compound; symmetry; system; theory; remark; result; experimental value
ScAgZn6; P-6m2; -; DFT (r2SCAN); elastically unstable; density 7.23 g cm⁻³; -
Ni2Mo2AgCu3; P4mm; -; DFT (r2SCAN); -; "density 9.733 g cm⁻³; ⟨d_NN⟩ 2.564 Å; lattice parameter a 2.638 Å; c 14.90 Å; Ni-site bond distance averaged over the first neighbor shell 2.704 Å"; -
W2Cu5Pt7Au2; I-42m; -; DFT (r2SCAN); -; "density 17.41 g cm⁻³; ⟨d_NN⟩ 2.703 Å; lattice parameter a 5.451 Å; c 15.69 Å; Au-site bond length averaged over the 12 nearest neighbours 2.756 Å"; -
KHS3; P21; -; r²SCAN+rVV10; -; "density 2.05 g cm⁻³; E_hull (compound itself excluded from the hull) 26 meV per atom; cohesive energy per atom 3.03 eV/atom"; -
ErRuIr; Imma; -; DFT (r2SCAN); -; "density 14.66 g cm⁻³; DOS at the Fermi level 0.822 per eV per atom"; -
TaPt6Cu2; P-31m; -; DFT (r2SCAN); -; "density 18.36 g cm⁻³; E_hull (compound itself excluded from the hull) 150 meV per atom; cohesive energy per atom 5.85 eV/atom; DOS at the Fermi level 0.56 per eV per atom"; -
lanthanum monogermanide (LaGe); Pnma; -; DFT (r2SCAN); -; density 6.51 g cm⁻³; -
chromium disulfide (CrS2); Fd-3m; -; rev-vdW-DF2; -; "density 3.726 g cm⁻³; ⟨d_NN⟩ 2.339 Å; lattice parameter a 9.390 Å; shortest Cr–X distance (X any atom) 2.339 Å"; -
PtO(NO3)2; I-4; -; r²SCAN+rVV10; -; "density 3.88 g cm⁻³; E_hull (compound itself excluded from the hull) 93 meV per atom; cohesive energy per atom 3.82 eV/atom"; -
ordered GeIn0.5Ga0.5BiSe; P3m1; 1/1 SL; HSE06+D3; -; "density 6.313 g cm⁻³; ⟨d_NN⟩ 2.586 Å; lattice parameter a 4.103 Å; c 16.34 Å; mean separation ⟨d⟩ between gallium and its 4 closest neighbors 2.529 Å; mean separation ⟨d⟩ between indium and its 4 closest neighbors 2.647 Å"; -
dysprosium sesquioxide (Dy2O3); Ia-3; -; DFT (LDA); -; "density 8.69 g cm⁻³; E_hull (compound itself excluded from the hull) -578 meV per atom"; density = 8300 kg/m³
AgAlO2; P63/mmc; -; DFT (r2SCAN); -; "density 6.298 g cm⁻³; ⟨d_NN⟩ 1.965 Å; lattice parameter a 2.880 Å; c 12.25 Å; shortest Ag–X distance (X any atom) 2.110 Å"; a = 2.896, c = 12.219 Å (structure determination)
Ti4WRu3; P4/mmm; -; DFT (r2SCAN); -; "density 9.527 g cm⁻³; ⟨d_NN⟩ 2.667 Å; lattice parameter a 3.077 Å; c 12.49 Å; Ru-site bond length averaged over the 14 nearest neighbours 2.843 Å"; -
Li3MnAl2NbO7; P3m1; -; r²SCAN+U; -; "density 4.40 g cm⁻³; E_hull (compound itself excluded from the hull) 49 meV per atom"; -
La7Sc8ThO24; Pm; -; DFT (r2SCAN); -; "density 6.06 g cm⁻³; E_hull (compound itself excluded from the hull) 29 meV per atom; cohesive energy per atom 7.15 eV/atom; DOS at the Fermi level 0.21 per eV per atom"; -
Na2HgSiSSe3; Cm; -; DFT (r2SCAN); -; "density 4.492 g cm⁻³; ⟨d_NN⟩ 2.418 Å; lattice parameter a 7.758 Å; length of lattice vector b 8.094 Å; c 6.821 Å; interaxial angle β in the conventional cell 110.2 degrees"; -
MgHfAgB3; P-3m1; -; DFT (r2SCAN); -; "density 7.92 g cm⁻³; E_hull (compound itself excluded from the hull) 52 meV per atom; cohesive energy per atom 5.49 eV/atom; DOS at the Fermi level 0.14 per eV per atom"; -
CaBeSi2As4; I-4; -; DFT (r2SCAN); -; "density 3.675 g cm⁻³; ⟨d_NN⟩ 2.413 Å; lattice parameter a 5.866 Å; c 10.64 Å; Ca-site bond length averaged over the 4 nearest neighbours 2.766 Å"; -
amorphous Ge0.33As0.27Te0.22Se0.18; -; -; r²SCAN+rVV10; a learned potential made the glass; "density 5.072 g cm⁻³; Young's modulus of elasticity 29.447 GPa; ⟨CN⟩ 2.929; average bond length 2.532 Å; ΔE_f 0.010 eV/atom"; -
calcium borophosphate (CaBPO5); P3121; -; DFT (r2SCAN); -; "density 3.16 g cm⁻³; E_hull (compound itself excluded from the hull) -7 meV per atom; cohesive energy per atom 6.10 eV/atom"; density = 3.106 g/cm³ (hexagonal)
amorphous Al0.39Zn0.35In0.26O1.32; -; -; r²SCAN+rVV10; a learned potential made the glass; "density 5.098 g cm⁻³; Young's modulus of elasticity 117.837 GPa; mean coordination of the cations 4.663; average bond length 1.970 Å; ΔE_f -2.315 eV/atom"; -
GaAl2Te3; C2/m; -; DFT (r2SCAN); -; "density 4.28 g cm⁻³; E_hull (compound itself excluded from the hull) -2 meV per atom; cohesive energy per atom 3.28 eV/atom"; -
BiAlTeO6; P-31c; -; DFT (r2SCAN); -; "density 6.81 g cm⁻³; E_hull (compound itself excluded from the hull) -12 meV per atom; cohesive energy per atom 4.63 eV/atom"; -
amorphous Te0.32As0.27Sb0.23Si0.18; -; -; r²SCAN+rVV10; a learned potential made the glass; "density 5.043 g cm⁻³; Young's modulus of elasticity 24.815 GPa; ⟨CN⟩ 2.910; average bond length 2.622 Å; ΔE_f 0.052 eV/atom"; -